First-principles data

| compound | symmetry | system | method | bulk modulus K [GPa] | expt. |
|---|---|---|---|---|---|
| tetragonal CsN3 | - | - | r2SCAN | 18 | bulk modulus = 18 GPa (powder, 295 K, synchrotron XRD in a diamond anvil cell) |
| Cu3Pt5 | R-3m | - | r2SCAN | 233 | - |
| PbNi5Ge | P4/mmm | with the lattice vectors of Pt5PbGe | r2SCAN | 27 | - |
| TiPtF6 | C2/m | - | r²SCAN+rVV10 | 38 | - |
| GaAl2Zn6V3 | C2/m | - | PBEsol | 135 | - |
| Sc4Ni3Ir | Im-3m | - | r2SCAN | 132 | - |
| NaIF6 | Fm-3m | - | r2SCAN | 24 | - |
| RhCoBaAs2 | I-4m2 | - | r2SCAN | 72 | - |
| Sc2CsSbO6 | R-3 | - | r2SCAN | 54 | - |
| ilmenite-type NbNaO3 | R-3 | - | r2SCAN | 87 | NbNaO3 (Pbcm): bulk modulus = 157.5 GPa (298 K) |
| GaMgAgTe3 | Cm | - | r²SCAN+rVV10 | 44 | - |
| Al16Ir7Ca6 | Fm-3m | - | r2SCAN | 124 | - |